First-principles data

With r²SCAN, we obtain for β-LuBO3 a bulk modulus of 160 GPa. Calculations on InCuRhZr (#216) with r²SCAN yield a bulk modulus of 154 GPa. Calculations on GaCoY3S7 (#173) with SevenNet-0 (machine-learned potential) yield a bulk modulus of 58 GPa. With r²SCAN, we obtain for Cs3N4H12F3 (#220) a bulk modulus of 24 GPa. With HISS, we obtain for GaB2NP2 (#156) a bulk modulus of 186 GPa. Calculations on K3AsSe3 (#198) with r²SCAN yield a bulk modulus of 15 GPa. Calculations on MoV4Si3C8 (#156) with PET-OMat-S (machine-learned potential) yield a bulk modulus of 195 GPa. Calculations on RhCo2Si2 (#127) with r²SCAN yield a bulk modulus of 238 GPa. Calculations on Ca7Ba (#225) with r²SCAN yield a bulk modulus of 16 GPa. With HSE12s, we obtain for Ni2PtTa (#123) a bulk modulus of 258 GPa. With r²SCAN, we obtain for orthorhombic GaLiS2 a bulk modulus of 47 GPa. Calculations on V3GaZn2O8 (#148) with r²SCAN+U yield a bulk modulus of 191 GPa. Calculations on ZrHf3Ge4 (#8) with PET-OMAD-S (machine-learned potential) yield a bulk modulus of 125 GPa. With r²SCAN, we obtain for Mn2BaGe2 (#139) a bulk modulus of 58 GPa. Calculations on CdLi2Ge (#164) with r²SCAN yield a bulk modulus of 41 GPa. With r²SCAN, we obtain for Mg3Ca3LiNa2Sb2AsTe3 (#157) a bulk modulus of 39 GPa. Calculations on CrAg3O4F (#215) with r²SCAN yield a bulk modulus of 76 GPa. Calculations on Ir3LaGe2 (#191) with r²SCAN yield a bulk modulus of 194 GPa. Calculations on Ga2Ni4Co2C (#123) with r²SCAN yield a bulk modulus of 205 GPa. Calculations on filled skutterudite Ru4PrP12 with BEEF-vdW yield a bulk modulus of 156 GPa. In the lab, it shows a bulk modulus of 207 GPa (give or take 12, at room temperature, by x-ray diffraction under pressure, on a powder). With r²SCAN+U, we obtain for CrLi2NaO4 (#121) a bulk modulus of 58 GPa. Calculations on Heusler SnHfRu2 with r²SCAN yield a bulk modulus of 218 GPa. Calculations on NiPdCo (#44) with EAM (force field) yield a bulk modulus of 163 GPa. With PBEsol, we obtain for IrFe6Si (#166) (at the lattice parameters of Fe6IrGa) a bulk modulus of 188 GPa.